Q: What does r2SCAN+rVV10 with HSE06 band edges give for an antimony vacancy defect in ordered Ga0.2Al0.8Sb in Imm2, no. 44 (Wyckoff position 2b at (0, 0.5, 0.75)) (remark: further charges may be stable)?
A: The full width at half maximum of the emission band at 300 K for electron capture at charge -2 is 0.19 eV.

Task: estimate the HSE06+D3 result for C10H8N2S2 in P21/c, no. 14.
Answer: calculated E_g 3.78 eV

Task: estimate the r2SCAN+U result for PbMnNpO5 in P-1, no. 2.
Answer: calculated minimum direct band gap 1.53 eV and calculated energy gap including spin-orbit interaction 1.26 eV

Q: What does r2SCAN+rVV10 give for MnSbTe4 in C2/m, no. 12?
A: The 3d-projected electron count per Mn site in the occupied bands is 5.5, the occupied Mn 3d band centre relative to E_F is -3.31 eV, the 5s-projected electron count per Sb site in the occupied bands is 1.8, the occupied Sb 5s band centre relative to E_F is -9.29 eV, the 5p-projected electron count per Sb site in the occupied bands is 2.9 and the 5s-projected electron count per Te site in the occupied bands is 1.9.

Q: What does HSE06 + spin-orbit coupling give for holes in ScAlN2 in Pmc21?
A: The thermopower at 300 K for a doping level of 1e+18 cm⁻³ is 586 uV/K, the thermopower at 300 K for a doping level of 1e+19 cm⁻³ is 391 uV/K, the thermopower at 300 K for a doping level of 1e+20 cm⁻³ is 218 uV/K and the thermopower at 300 K for a doping level of 1e+21 cm⁻³ is 96 uV/K.

Task: estimate the optB86b-vdW result for L10 FePt.
Answer: spin moment of iron 2.95 μB and spin moment of platinum 0.00 μB
Measurements on FePt (P4/mmm) find an ordered moment of 2.8 μB (for Fe, by neutron diffraction, on a bulk sample).

Task: estimate the r2SCAN result for a neutral gallium vacancy defect in LaPdGa in Pnma, no. 62 (Ga-rich limit).
Answer: ΔE_f without atomic relaxation 1.96 eV and total moment difference (final − initial) 0.0 μB

Q: What does r2SCAN+rVV10 give for CsNaIn2I4 in P2/m, no. 10?
A: The minimum sodium–iodine bond distance d_min is 3.37 angstrom, the minimum indium–iodine bond distance d_min is 3.39 angstrom and the minimum cesium–iodine bond distance d_min is 3.65 angstrom.

Q: What does r2SCAN give for Zn2BeO3 in Imm2, no. 44?
A: The averaged LO-phonon energy E_LO is 81 meV.

Task: estimate the r2SCAN result for ordered Mg0.8Zn0.2O in C2/m, no. 12.
Answer: pressure coefficient of the band gap dE_g/dP 45.7 meV/GPa, calculated derivative of the band gap with respect to ln V -7.84 eV, calculated derivative of the smallest direct gap with respect to ln V -8.13 eV and K 171 GPa

Task: estimate the r2SCAN result for Ca5CuAg2 in Pbam, no. 55.
Answer: real permittivity ε′ at 633 nm -12 and ε″(633 nm) 7.7

Task: estimate the r2SCAN + spin-orbit coupling result for V2CrPd6 in Fmmm.
Answer: magnetocrystalline anisotropy K 1.16 MJ/m³ and E_MCA 0.32 meV per magnetic atom

Q: What does r2SCAN give for Sr3Ni2Ge2H3F in Imm2, no. 44?
A: The total magnetic moment per atom is 0.00 μB per atom.

Q: What does HSE06 give for Ba3PrRhO6 in R-3c, no. 167 (remark: 4f levels left out)?
A: The calculated E_g is 3.55 eV.

Task: estimate the HSE06 result for Si vacancy in CaAlSiO4F in C2/c (remark: further charges may be stable).
Answer: (+2/+1) thermodynamic transition level above the valence band edge 2.15 eV, (+2/+1) thermodynamic transition level below the conduction band edge 5.12 eV, (+1/−2) thermodynamic transition level above the valence band edge 2.72 eV and (+1/−2) thermodynamic transition level below the conduction band edge 4.55 eV

Task: estimate the PBE0 result for Be on Ga's site next to C on O's site in beta-Ga2O3 in C2/m.
Answer: (+3/+1) thermodynamic transition level above the valence band edge 3.33 eV, (+1/−1) thermodynamic transition level above the valence band edge 3.58 eV and (−1/−2) thermodynamic transition level above the valence band edge 4.52 eV

Q: What does r2SCAN shifted to the HSE06 gap give for CaMgF4 in P4/nbm, no. 125?
A: The absorption threshold for vertical transitions at α = 1 μm⁻¹ is 9.35 eV, the calculated energy difference ΔE (absorption onset minus band gap) is 0.02 eV, the absorption threshold for vertical transitions at α = 10 μm⁻¹ is 9.97 eV, the direct absorption coefficient at 589 nm is 0.00 per μm and the ideal solar cell efficiency η (thickness L = 0.5 μm, direct absorption) is 0.0 %.

Task: estimate the r2SCAN result for Li2PdTeO6 in Pnn2, no. 34.
Answer: m_e* (DOS) 9.0 m_0, N_C (300 K) 6.7e+20 cm⁻³, energy separation to the next conduction band 0.00 eV, effective mass of a hole (m*_h) 5.6 m_0, density-of-states mass m_d* for holes 7.0 m_0 and effective valence band density of states (300 K) 4.7e+20 cm⁻³

Q: What does r2SCAN give for KNpF4 in Cmmm, no. 65?
A: The calculated E_g is 1.68 eV.

Task: estimate the r2SCAN+rVV10 result for RuHBr4 in C2/c.
Answer: mean Bader effective charge Q_B of Ru 0.91 e, mean Bader effective charge Q_B of H 0.28 e and mean Bader effective charge Q_B of Br -0.30 e

Task: estimate the r2SCAN result for MgZr2Sn in I4/mmm.
Answer: interband contribution to ε_2 at 3 eV 17 and interband contribution to ε_2 at 5 eV 10

Task: estimate the r2SCAN+rVV10 result for BaY4Te6 in Cmcm, no. 63.
Answer: density of states at the Fermi level 0.36 per eV per atom

Task: estimate the r2SCAN+rVV10 result for KNO3 in Pmmn, no. 59.
Answer: modulus of elasticity in shear 15 GPa and modulus of elasticity 38 GPa
As measured, KNO3 (Pnma) has a shear modulus of 7.17 GPa and a Young's modulus of 18.9 GPa.

Q: What does G0W0 with the Wannier-Mott model (from r2SCAN) give for Tl2Ta3NbO11 in C2/c (remark: with the binding by the Wannier-Mott model)?
A: The calculated optical gap E_opt from G_0W_0 plus the Bethe-Salpeter equation is 3.32 eV and the G0W0-BSE energy of the first direct exciton is 3.40 eV.

Task: estimate the PBE0 result for F on O's site next to Hf on Ge's site in alpha-quartz GeO2 in P3121 (remark: F_O–Hf_Ge(-1) has rearranged away from the named sites).
Answer: pairing energy (positive means attraction) for F_O′ + Hf_Ge^× → (F_O–Hf_Ge)′ 0.46 eV

Task: estimate the GW (G0W0 from r2SCAN) result for NiTiO3 in R3c, no. 161.
Answer: calculated E_g 3.44 eV

Task: estimate the PET-OMAD-S (machine-learned potential) result for W3Ta in P4/mmm, no. 123.
Answer: Voigt–Reuss–Hill shear modulus 99.87 GPa, VRH-averaged elastic modulus E 266.3 GPa, c11 398.3 GPa, c12 197.6 GPa, c13 200.8 GPa and c33 398.9 GPa

Task: estimate the r2SCAN result for layered perovskite Sr2RuO4 in I4/mmm, no. 139 (spin-unpolarized).
Answer: D_calc 5.96 g/cm^3, crystal binding energy relative to isolated atoms 5.36 eV/atom and density of states at the Fermi level 0.505 per eV per atom
In experiments on Sr2RuO4 (K2NiF4 type, I4/mmm), the density is 5.911 g/cm³.

Task: estimate the PBE+D3 result for layered LiVO2 (remark: in its own antiferromagnetic order).
Answer: total magnetic moment per atom 0.00 μB per atom

Task: estimate the HSE06 result for the (010) surface of Zr3Ru2Si4 in C2/m (4.0 Å film) (remark: doubtful: it includes the strain energy of another functional's geometry).
Answer: E_surf 2.15 J m-2

Q: What does r2SCAN+rVV10 give for the BaMnS2 (1 3 0) surface in Cmcm, no. 63 (top layer Mn, then BaS)?
A: The E_surf is 0.66 J m-2.

Q: What does r2SCAN+rVV10 shifted to the HSE06 gap give for Ba(OH)2·3H2O in Pnma, no. 62?
A: The RI (long-wavelength limit) is 1.58, the clamped-ion dielectric permittivity ε(∞) is 2.48, the n at 589 nm is 1.59, the long-wavelength birefringence is 0.016, the birefringence (λ = 589 nm) is 0.016 and the Abbe value is 71.